DFT results

Pt6Pd6Ca [Immm] was studied in r2SCAN, where its bulk resistivity times mean free path along the axis where the product is largest equals 12.7 ×10⁻¹⁶ Ω m².
Within r2SCAN, Zn3Ag2Sr [P6/mmm] is found to have a mean atoms-in-molecules (AIM) charge on Sr of 1.37 e, a mean atoms-in-molecules (AIM) charge on Ag of -0.53 e and a mean atoms-in-molecules (AIM) charge on Zn of -0.10 e.
Within r2SCAN+rVV10, TlBiCdTe3 [P21/m] is found to have a distance to the convex hull of 34 meV/atom, a cohesion energy of 2.66 eV per atom, a volumetric mass density of 7.30 g/cm³ and a DFT+SOC formation energy of -0.307 eV per atom.
Bi2CaF8 [I4/mmm] was studied in r2SCAN, where its conduction-band effective mass equals 0.54 m₀.
AuYO2 [R-3m] was studied in r2SCAN, where its calculated band gap Eg equals 3.02 eV.
Within r2SCAN, Ga3Cu4NiY2 [P-4m2] is found to have a formation energy of -0.38 eV per atom.
9R-barium rhodate was studied in r2SCAN, where its DOS at the Fermi level equals 0.26 per eV per atom.
Within r2SCAN+U, CoNaCs2F6 [C2/m] is found to have a bulk modulus K of 39 GPa.
Within r2SCAN+rVV10 with HSE06 band edges, tetragonal CaO2 (001)/orthorhombic GeS (100) is found to have a band offset VBM(CaO2) − VBM(GeS) of -1.20 eV and a band offset CBM(CaO2) − CBM(GeS) of 2.23 eV.
Within PBEsol, Au5Cr [Cmmm] (uniaxial strain ε = -2.4% along [010]) is found to have a lattice parameter along the a axis of 4.123 Å, a b of 11.97 Å, a c of 4.095 Å, a volumetric mass density of 17.04 g/cm³, an average nearest-neighbor distance ⟨dNN⟩ of 2.833 Å and a distance from gold to the closest atom in its first coordination shell of 2.830 Å.
Within r2SCAN+rVV10, a-Hf0.55Al0.25Si0.13Ti0.07O1.875 (remark: a learned potential made the glass; this method failed its lab check; its conductivities tend to be low) is found to have a κ at 300 K in the Allen-Feldman model of 0.809 W m⁻¹ K⁻¹ and a thermal diffusivity (300 K) of 0.331 mm²/s.
Within r2SCAN+rVV10, CsZnCmS3 [Cmcm] is found to have a V/N of 27.6 Å³/atom.
orthorhombic CaZrO3 (010)/α-CaF2 (110) was studied in r2SCAN+rVV10 with HSE06 band edges, where its band offset VBM(CaZrO3) − VBM(CaF2) equals 2.92 eV and its band offset CBM(CaZrO3) − CBM(CaF2) equals -0.941 eV.
Within r2SCAN+rVV10, CdNdCsTe3 [Cmcm] (remark: 4f levels left out) is found to have a distance to the convex hull of 0.0 meV/atom, a volumetric mass density of 5.58 g/cm³ and a DFT+SOC formation energy of -1.307 eV per atom. Measurements on it find a density of 5.596 g/cm³ (orthorhombic, X-ray density).
AgGeTaO5 [C2/c] was studied in r2SCAN, where its 46 component of the elastic stiffness tensor in Voigt notation equals 1.7 GPa.
AlZn2Ag4 [Cmmm] was studied in r2SCAN, where its volume-normalized absorption cross section of a small nanosphere in water (400–700 nm) equals 17 μm²/μm³ and its volume-normalized absorption cross section of a small nanosphere in water (700–1350 nm) equals 3.2 μm²/μm³.
Within r2SCAN+rVV10 and r2SCAN, Mo3WTe4Se4 [P3m1] is found to have a vibrational frequency with the highest IR intensity of 242 cm⁻¹, a band strength A of the most intense IR absorption of 292 km/mol, a total IR intensity of 730 km/mol and a maximum polar-mode LO frequency ωLO of 343 cm⁻¹.
Within r2SCAN+rVV10 shifted to the HSE06 gap, KRbCs4As2 [P-6m2] is found to have a refractive index extrapolated to infinite wavelength of 2.66, an ε∞ of 7.07, a refractive index at 589 nm of 2.21, a long-wavelength refractive-index anisotropy of 0.047, a birefringence at 589 nm of 0.358 and a photon energy at which the direct absorption coefficient reaches 1 μm⁻¹ of 0.97 eV.
stillwellite-type strontium borophosphate was studied in r2SCAN, where its V/N equals 11.6 Å³/atom. In experiments on SrBPO5 (P3221), the volume is 11.54 Å³/atom (diffraction).
Within PBEsol, Sr2HfPbO6 [P21/c] is found to have an elastic-constant Debye temperature TD of 417.1 K.
Within r2SCAN+SOC, Sr2GaGeP [P21/m] (remark: The undoped crystal's own electrons and holes change the coefficient by 10 μV/K or more up to 10¹⁸ per cm³ at 300 K, up to 10¹⁹ at 600 K and up to 10²⁰ at 900 K, and the second set's often at heavier doping and lower temperature too. Those values hang on the gap, and on giving electrons and holes the same relaxation time. r2SCAN usually makes a gap too narrow. HSE06 gives these bands a gap of 0.39 eV) is found to have an electrical conductivity per relaxation time σ/τ of the undoped material at 300 K of 0.23 ×10¹⁸ per Ω m s, an electrical conductivity per relaxation time σ/τ of the undoped material at 600 K of 2.1 ×10¹⁸ per Ω m s and an electrical conductivity per relaxation time σ/τ of the undoped material at 900 K of 5.4 ×10¹⁸ per Ω m s.
ScMoSnN [P63mc] was studied in MACE-MPA-0 (machine-learned potential), where its V/N equals 15.8 Å³/atom.
Within r2SCAN, nickel containing dissolved sulfur at 550 kelvin is found to have a segregation free energy at grain boundaries (ΔF_seg) of -1.276 eV, a segregation energy at the most favorable site of -1.672 eV and an excess volume per solute atom of 1.846 Å^3.
CrKRbS3 [C2/c] was studied in r2SCAN+rVV10, where its V/N equals 26.3 Å³/atom.